Q: What does r2SCAN give for Sc6CuSn2 [P-62m]?
A: The mean atomic volume is 22.4 Å3/atom.

Q: What does PBEsol give for Pb<sub>4</sub>SSe<sub>2</sub>Te [P2/m, No. 10] (at a pressure of 1.5 GPa)?
A: The mean atomic volume is 28.2 Å3/atom.

As measured, Rh7Mg4As6 (Im-3m) has a volume of 15.43 Å³/atom (diffraction).
Task: estimate the r2SCAN result for Rh<sub>7</sub>Mg<sub>4</sub>As<sub>6</sub> [Im-3m, No. 229].
Answer: mean atomic volume 15.5 Å3/atom

Q: What does PBEsol give for YMg<sub>6</sub>Ca<sub>2</sub> [P6/mmm, No. 191]?
A: The mean atomic volume is 27.1 Å3/atom.